Crystal  Space group  Case  experimental value  Functional  Remark  Result
CrSb8W3  No. 89  -  -  r²SCAN  not the ground state  net spin moment 0.27 μ_B/atom
Ca2SiB2O7  P-421m  B on Si's site, in the growth that favours it most  -  r²SCAN with HSE06 band edges  further charges may be stable  ΔEf(q = +1) with the Fermi energy at the VBM 1.99 eV; ΔEf(q = 0) with the Fermi energy at the VBM 1.60 eV; ΔEf(q = -1) with the Fermi energy at the VBM 3.34 eV
Bi2NiO6Zr  No. 14  -  -  r²SCAN+U  -  maximum phonon wavenumber 644 cm-1; mean phonon frequency 277 cm-1; Debye temperature from the first moment of the phonon density of states 532 K; largest phonon band gap 37 cm-1; zero-point vibrational energy 51.6 meV/atom; cv at 298 K 0.315 J/g·K
NiPdPt  Cmcm  -  -  r²SCAN  -  CIELAB lightness 86; CIELAB a* 1; b* coordinate in CIELAB colour space 3; C* 3
La4CeTh3N8  R-3m  -  -  r²SCAN  -  Fermi-level density of states 0.40 per eV per atom
O12P2SScTa  No. 9  -  -  r²SCAN  -  volume 14.6 A^3/atom
CaFS2Sn  No. 129  at 300 K  -  r²SCAN+rVV10  -  median group velocity of heat-carrying phonons along the direction of highest thermal conductivity 2.3 km/s; κ-weighted median phonon lifetime for transport along the most conductive direction 3.5 ps
Ba2Ir3O8  C2/m  -  -  r²SCAN  -  electron m* at 30° relative to the c axis 2.8 m₀; electron effective mass m* along a direction tilted 30° from the reciprocal axis a* 7.5 m₀; electron mass parallel to the b-axis 14 m₀
delta-NTi  -  +1.5% biaxial strain in the (001) plane  unstrained NTi (Fm-3m): volume 9.49 Å³/atom (diffraction)  GGA-PBEsol  -  volume 9.5 A^3/atom
monoclinic O2Zr  -  defect pair of an interstitial H atom and the O self-interstitial  -  PBE0  -  trap level Et − Ev (-/3-) 4.98 eV
GeOSe  No. 5  -  -  r²SCAN+rVV10  -  single-crystal elastic constant C11 93.9 GPa; single-crystal elastic constant C12 17.3 GPa; single-crystal elastic constant C13 13.3 GPa; single-crystal elastic constant C22 38.7 GPa; single-crystal elastic constant C23 3.2 GPa; single-crystal elastic constant C33 23.3 GPa
ZrPdSi  Pnma  +4.5% biaxial strain in the (001) plane, other dimensions held  -  r²SCAN  -  strain energy 71.59 meV/atom; average in-plane stress (σxx + σyy)/2 (tensile > 0) 13.87 GPa
TiCr2Ag9  P4/mmm  -  -  r²SCAN  -  ΔHf 0.18 eV atom⁻¹
AsSSe  No. 4  -  -  r²SCAN+rVV10  -  theoretical Eg (direct) 1.63 eV
TiN(001) on AlF3(10−10) (rhombohedral trifluoride structure)  -  -  -  r²SCAN+rVV10  this method failed a lab check: a work of adhesion's change between two substrates  W_sep 0.680 J/m2; effective work of adhesion min(W_sep, 2γ_metal) 0.681 J/m2; contact angle (CA) 128 °
Ba2MnIrO6  Fm-3m  -  -  r²SCAN+U  may be too low, without LO-TO splitting  maximum phonon wavenumber 693 cm-1
O13Sc2Zr5  No. 146  -  -  r²SCAN  -  avg. on-site spring constant k of Sc 208 N/m; avg. on-site spring constant k of Zr 331 N/m; avg. on-site spring constant k of O 208 N/m
C10H12Cl2CuN4O2  No. 2  -  -  r²SCAN+rVV10  -  electron occupation of the 3d subshell per copper atom 9.3; normalized first moment of the occupied Cu 3d projected density of states about the VBM -2.20 eV; electron occupation of the 2p subshell per carbon atom 2.5; normalized first moment of the occupied C 2p projected density of states about the VBM -5.77 eV; electron occupation of the 2p subshell per oxygen atom 4.1; normalized first moment of the occupied O 2p projected density of states about the VBM -4.97 eV
HfInO6Ta  No. 163  -  -  r²SCAN  -  K0 179 GPa
LuTe2Tl  No. 166  Te-on-Tl antisite, in the growth that favours it most  -  r²SCAN+rVV10 with HSE06 band edges  -  ΔEf(q = 0) with the Fermi energy at the VBM 0.77 eV; ΔEf(q = -1) with the Fermi energy at the VBM 0.78 eV
CoTi2Zr  No. 123  -  -  r²SCAN  -  N_4d(EF) of Zr in states/(eV·Zr atom) 0.79; N_3d(EF) of Ti in states/(eV·Ti atom) 0.98; N_3d(EF) of Co in states/(eV·Co atom) 0.32
RbLuO2  R-3m  at 300 K  -  r²SCAN  -  phonon thermal conductivity along the a axis 11 W m⁻¹ K⁻¹; κ_lat (b axis) 11 W m⁻¹ K⁻¹; κL along c 5.1 W m⁻¹ K⁻¹
BaF4OTi  No. 57  -  -  r²SCAN  -  calculated density 4.70 g/cm3; decomposition energy (negative if stable) -25 meV/atom; cohesion energy 5.78 eV atom⁻¹
Ti4IrAg  P4/mmm  -  -  HISS  without LO-TO splitting  highest phonon wavenumber at q = 0 (without LO–TO splitting) 384 cm-1